Calculated properties

tetragonal La2Pd4Al3Si in P-4m2 (biaxial ε_∥ = +2.4%, (100) plane) was studied in rMS-RPBEl, where its computed band-gap energy equals 0.00 eV.
monoclinic C4H6S4 in P21/c was studied in rVV10, where its computed band-gap energy equals 0.83 eV.
Within HSE06, rhombohedral NdH2Br in R-3m (remark: 4f levels left out) is found to have a computed band-gap energy of 2.49 eV.
tetragonal Sc3InN4 in I4/mmm (+1% uniaxial strain parallel to [001]) was studied in r²SCAN0, where its computed band-gap energy equals 2.56 eV.
tetragonal Hf6MoWCo4 in I4/mmm was studied in MS2, where its computed band-gap energy equals 0.00 eV.
Within HSE06, LaNbO4 in P21/c is found to have a computed band-gap energy of 4.79 eV. In the lab, LaNbO4 (monoclinic fergusonite, C2/c) shows a band gap of 4.35 eV (powder, UV-vis diffuse reflectance).
Within PBEsol, hexagonal Y2Co6Al3B in P-6m2 (-1% uniaxial strain parallel to [0001]) is found to have a computed band-gap energy of 0.00 eV.
monoclinic C6H20Cl2N2O10 in C2/c (under an applied pressure of 6 GPa) was studied in PBE0-1/3, where its computed band-gap energy equals 9.85 eV.
orthorhombic Y2AlN3 in Immm was studied in HSE06, where its computed band-gap energy equals 1.62 eV.
monoclinic Mg3Hf2TiN6 in C2/m was studied in HSE06, where its computed band-gap energy equals 1.75 eV.
Within HSE06, orthorhombic Sr5PbGaN3 in Pnma is found to have a computed band-gap energy of 0.11 eV.
Within r²SCAN+U, orthorhombic PrNiO3 in Pnma (remark: 4f levels left out) is found to have a computed band-gap energy of 0.00 eV.
Within HSE06, C4H6S3 in P21/c is found to have a computed band-gap energy of 3.33 eV.
Within HSE06, the (110) facet of tetragonal V3Ru2 in P4/mmm (film thickness 6.3 Å) is found to have a computed band-gap energy of 0.00 eV.
trigonal Sn3Hf3C4Ge2 in P3m1 (under an applied pressure of 1 GPa) was studied in HSE06, where its computed band-gap energy equals 0.00 eV.
Within HSE06, trigonal Mn2Ga2S5 in P-3m1 is found to have a computed band-gap energy of 1.54 eV. Measurements on it find a band gap of 1.58 eV (powder, diffuse reflectance).